Computed values

Crystal	Symmetry	Case	Functional	Remark	Result	measured
CuPdSn8	C222	-	PBEsol	-	lowest optical phonon at the zone centre (negative if imaginary) 37.84 cm⁻¹	-
InGa3P2As2	P3m1	at 4 GPa	r2SCAN	-	volume 21.8 Å³/atom	-
HfTi$_{3}$CN$_{3}$	Pm-3m, cubic	-	PBEsol	without LO-TO splitting	highest zone-center phonon 619 cm-1	-
VNi$_{9}$Zn$_{2}$ intermetallic	P4/mmm, tetragonal	-	r2SCAN	-	log moment slope with log volume 1.36; hydrostatic bulk modulus 207 GPa	-
NdMnGeH	P4/nmm, tetragonal	-	r2SCAN	-	absorption of a small sphere in water (400 to 700 nm) 14 μm²/μm³; absorption of a small sphere in water (700 to 1350 nm) 3.6 μm²/μm³	-
La2Pt3Ge	R-3m	-	r2SCAN	-	shear modulus 49 GPa; Young's modulus 132 GPa	-
SrBi$_{2}$O$_{4}$ (strontium bismuth oxide)	R-3m, rhombohedral	+4.5% uniaxial deformation along [11-20]	rVV10	without LO-TO splitting	highest zone-center phonon 639 cm-1	-
YMg$_{2}$Cu$_{3}$ intermetallic	P6$_{3}$/mmc, hexagonal	-	r2SCAN	-	field gradient Vzz (Y) -0.75 ×10²¹ V/m²; field gradient's asymmetry (Y) 0.00; field gradient Vzz (Mg) 0.91 ×10²¹ V/m²; field gradient's asymmetry (Mg) 0.00; quadrupole coupling size (Mg) 4.38 MHz; highest NQR line (Mg) 1.31 MHz	-
YbIn3	Pm-3m	(111) surface, 10.5 Å film	PBEsol	-	work function 3.87 eV	-
Sc$_{6}$In$_{2}$O (scandium indium oxide)	Fm-3m, cubic	-	r2SCAN	-	nearest neighbours (Sc–O) 2.25 Å; nearest neighbours (Sc–In) 3.18 Å	-
La$_{5}$CuAg$_{4}$ intermetallic	P4/mmm, tetragonal	-	r2SCAN	-	mean Bader charge (La) 1.29 e; mean Bader charge (Cu) -1.28 e; mean Bader charge (Ag) -1.30 e	-
c-hafnium(IV) nitride	-	-3% uniaxial deformation along [110]	PET-OMAD-S (machine-learned potential)	-	volume 10.3 Å³/atom	unstrained Hf3N4 (I-43d): volume 10.75 Å³/atom (diffraction)
Ga$_{4}$TeSe$_{3}$	P6$_{3}$mc, hexagonal	+1% uniaxial deformation along [1-100]	rev-vdW-DF2	-	computed band gap 0.26 eV	-
Sr$_{2}$YGaS$_{5}$ (strontium yttrium gallium sulfide)	Cmc2$_{1}$, orthorhombic	temperature: 600 K	r2SCAN	-	frequency below which heat is carried in 100 nm grains (50%) 57 cm-1; frequency below which heat is carried in 100 nm grains (90%) 139 cm-1	-
ZnSiAs$_{2}$ (110)/Si$_{3}$Ge (112) [diamond structure (110)] heterointerface	-	-	r²SCAN+rVV10 with HSE06 band edges	-	valence offset (film less substrate) -0.329 eV; conduction offset (film less substrate) 0.539 eV	-
Y$_{3}$AlN (yttrium aluminum nitride)	Pm-3m, cubic	(111) surface plane, N termination above Y$_{3}$Al	r2SCAN	-	work function 4.20 eV	-
VBO$_{4}$	P2$_{1}$/c, monoclinic	-	r2SCAN	-	volume 15.0 Å³/atom	-
cubic GeTe (100)/MoO$_{3}$ (100) interface	-	-	r²SCAN+rVV10	-	work of separation 0.34 J/m²; shortest distance across 1.98 Å; interface dipole -2.04 eV	-
DyScPtCu intermetallic	Pmc2$_{1}$, orthorhombic	(111) surface plane	RPA, on RPBE's structures	-	adsorption energy of H in the RPA -0.95 eV	-
NaLuP$_{2}$S$_{6}$	P-1, triclinic	-	HSE06	-	computed band gap 3.56 eV	-
Hf$_{3}$Cu$_{2}$Ag intermetallic	Cmm2, orthorhombic	-	optB88-vdW	doubtful: it includes the strain energy of another functional's geometry	formation energy -0.14 eV/atom	-
SrHfTeO6	P-31c	-	r2SCAN	-	strongest infrared line 452 cm-1; strongest infrared line's intensity 2171 km/mol; total infrared intensity 6154 km/mol; highest polar longitudinal frequency 714 cm-1	-
SiO$_{1.71}$N$_{0.19}$ deposited on In$_{2}$AsP	-	-	dielectric-dependent PBE0	a learned potential made the glass; this method failed its lab check	computed insulator gap 8.546 eV	-
Zr$_{2}$Ni$_{2}$Si$_{3}$ (zirconium nickel silicide)	Cmcm, orthorhombic	-	r2SCAN	-	shear modulus 101 GPa; Young's modulus 254 GPa	-